DFT results

r2SCAN, from the elastic constants predicts that chernovite-(Y) (yttrium orthoarsenate) has a compressional wave speed in the polycrystal of 6.76 km s⁻¹, a shear-wave speed in the polycrystal of 3.52 km s⁻¹ and a ΘD (elastic) of 487 K.

In the lab, ThC (Fm-3m) shows a Debye temperature of 262 K (calorimetric, heat capacity). r2SCAN, from the elastic constants predicts that rock-salt ThC [Fm-3m] has a compressional wave speed in the polycrystal of 4.82 km s⁻¹, a shear-wave speed in the polycrystal of 2.73 km s⁻¹ and a ΘD (elastic) of 336 K.